{"formula": "Tl2NaKO2", "sg": "Cm, #8", "xc": "HSE06", "calculated E_gap [eV]": 1.71}
{"formula": "RuO2", "sg": "C2/m", "xc": "r2SCAN+rVV10", "calculated E_gap [eV]": 0.00, "observed": "RuO2 (P42/mnm): band gap 0 eV (a metal, no gap)"}
{"formula": "LiSrLaO3", "sg": "Pnma", "xc": "HSE06", "calculated E_gap [eV]": 4.83}
{"formula": "Ga5PAs3Sb", "sg": "R3m", "case": "+2.25% uniaxial strain along [11-20], other dimensions held", "xc": "HSE06", "calculated E_gap [eV]": 0.25}